Calculated properties

V2CrS4Se2 (P3m1), +0.75% biaxial strain in the (0001) plane | PBEsol+DMFT | electronic specific heat coefficient C_el/T 26.739 mJ/(mol K²)
Y3InO (Pm-3m) | r2SCAN meta-GGA | energy above the convex hull 14 meV/atom | crystal binding energy relative to isolated atoms 5.09 eV/atom | total density of states (TDOS) at E_F 0.58 per eV per atom | bare Sommerfeld coefficient 6.80 mJ/(mol K²) | density 6.08 g/cm³
trigonal CaGa2Pt2Zr (P-3m1) | r2SCAN meta-GGA | energy above the convex hull 33 meV/atom | crystal binding energy relative to isolated atoms 5.14 eV/atom | total density of states (TDOS) at E_F 0.54 per eV per atom | bare Sommerfeld coefficient 7.56 mJ/(mol K²) | density 9.38 g/cm³ | formation enthalpy with spin-orbit coupling -0.994 eV/atom
Ir3S8 (R-3) | r2SCAN meta-GGA | wavenumber of the lowest-lying optical phonon at the Brillouin zone centre (negative if imaginary) 105.3 1/cm | directionally averaged linear coefficient of thermal expansion (CTE) at 300 K 5.789 ×10⁻⁶ K⁻¹ | macroscopic Grüneisen parameter at 300 K 1.007 | heat capacity at 300 K under constant pressure 238.1 J/(mol K) | entropy S at T = 298.15 K 257.3 J/(mol K)
amorphous Si10Se90 | r²SCAN+rVV10 (remark: a learned potential made the glass) | vibrational entropy at 300 K 5.05 k_B per atom | zero-point energy 28.8 meV/atom
tetragonal Al3Ca2Pt4Zn (P-4m2) | r2SCAN meta-GGA | energy above the convex hull 7 meV/atom | crystal binding energy relative to isolated atoms 4.94 eV/atom | total density of states (TDOS) at E_F 0.36 per eV per atom | bare Sommerfeld coefficient 8.6 mJ/(mol K²) | density 9.07 g/cm³ | formation enthalpy with spin-orbit coupling -1.007 eV/atom
orthorhombic NiRuSc (Imma) | r2SCAN meta-GGA | energy above the convex hull 0.0 meV/atom | crystal binding energy relative to isolated atoms 5.44 eV/atom | total density of states (TDOS) at E_F 0.81 per eV per atom | bare Sommerfeld coefficient 5.76 mJ/(mol K²) | density 7.66 g/cm³
NaAg2NpCl8 (P-1) | r²SCAN+rVV10 | energy above the convex hull 59 meV/atom | crystal binding energy relative to isolated atoms 3.39 eV/atom | total density of states (TDOS) at E_F 0.28 per eV per atom | bare Sommerfeld coefficient 7.8 mJ/(mol K²) | density 4.07 g/cm³ | formation enthalpy with spin-orbit coupling -1.484 eV/atom
tetragonal GaNi2Ti3 (P4/mmm), cell parameters taken from Sc3Ni2Ga | PBEsol+DMFT | electronic specific heat coefficient C_el/T 38.160 mJ/(mol K²)
tetragonal CoRuSi (P4/nmm) | PBEsol+DMFT | electronic specific heat coefficient C_el/T 13.977 mJ/(mol K²)
alpha-silicon nitride (Si3N4) | r2SCAN meta-GGA | equilibrium volume at 300 K 10.52 Å3/atom | density ρ at T = 300 K 3.16 g/cm³ | bulk modulus K_0 in the static approximation 240 GPa | bulk modulus B at 0 K 235 GPa | bulk modulus B at 300 K 235 GPa | heat capacity C_p at 300 K 91.7 J/(mol K); vs lab value: volume 10.49 Å³/atom (diffraction), density 3.2 g/cm³ (α, ceramic, hot pressed), bulk modulus 228.5 GPa (powder, 295 K, X-ray diffraction under static compression to 48 GPa), heat capacity 98 J/(mol K) (α)
orthorhombic Al(OH)3 (aluminum hydroxide) (P2_12_12_1) | r2SCAN meta-GGA | Cv (T = 50 K) 2.8 J/(mol K) | Cv (T = 100 K) 18.2 J/(mol K) | Cv (T = 200 K) 55.3 J/(mol K) | Cv (T = 298 K) 82.6 J/(mol K) | Cv (T = 600 K) 122.5 J/(mol K) | Cv (T = 1000 K) 142.8 J/(mol K); vs lab value: Al2O3(H2O)3 (gibbsite, P21/c): heat capacity 44.49 cal/(mol K) (298 K)